Crystal, Space group, System, Functional, Atomic volume [Å³/atom], experimental value
LiLuO2 (lithium lutetium oxide), I41/amd, biaxially strained by -0.75% in the (110) plane, r2SCAN, 11.8, -
CaPt3P (calcium platinum phosphide), I4mm, -, r2SCAN, 17.4, -
rock-salt GeSe, Fm-3m, at 2 GPa, rev-vdW-DF2, 21.7, GeSe (Pnma) at ambient pressure: volume = 22.91 Å³/atom (diffraction)
Hg3K3Rb3Te2Se, Imm2, -, PBEsol, 34.6, -
LaCu3S3 (lanthanum copper sulfide), R-3, -, r2SCAN, 18.8, -
Sc2HfNb3N6 (scandium hafnium niobium nitride), C2/m, -, r2SCAN, 11.0, -
TiSn2S5Se, Cm, -, rVV10, 23.2, -
Pd-Pt-Zn compound PdPt15Zn4, P4/mmm, -, r2SCAN, 14.8, -
Sc4PN2, Cmcm, -, r2SCAN, 14.5, -
H5NBr2, Imm2, at 2 GPa, HSE06+D3, 14.3, -
Zn5Co19O32 (zinc cobalt oxide), R3m, -, r2SCAN+U, 9.4, -
AgRbPS3, P-1, -, r2SCAN, 26.8, -
Ta-Ag-Au compound Ta6AgAu, P4/mmm, periodic 1/1 multilayer, r2SCAN, 17.8, -
SnZnS2, P3m1, -, PBEsol+D3, 22.3, -
rock-salt BaTe, Fm-3m, -, r2SCAN+rVV10, 43.2, volume = 42.62 Å³/atom (diffraction)
Pt6Si2P, I4/mmm, -, r2SCAN, 15.5, -
Fe2Pd3CuAl6, Immm, -, r2SCAN, 13.4, -
SrCa3Pt2Pd, R3m, R3m order with 25% unlike pairs, PBEsol, 24.2, -
La-Mg-Ag compound La2Mg16Ag, R3m, -, r2SCAN, 24.2, -
Ir-Co compound Ir4Co, R-3m, -, HISS, 13.7, -
Zr2Ni12Si7 (zirconium nickel silicide), P-3, -, PET-OMAD-S (machine-learned potential), 12.1, -
Ta-Au compound Ta4Au, Fmmm, -, PBEsol, 17.5, -
C11b AlCr2, -, -, r2SCAN, 12.4, -
MoWO6 (molybdenum tungsten oxide), P3, periodic 2/2 multilayer, HSE06, 12.2, -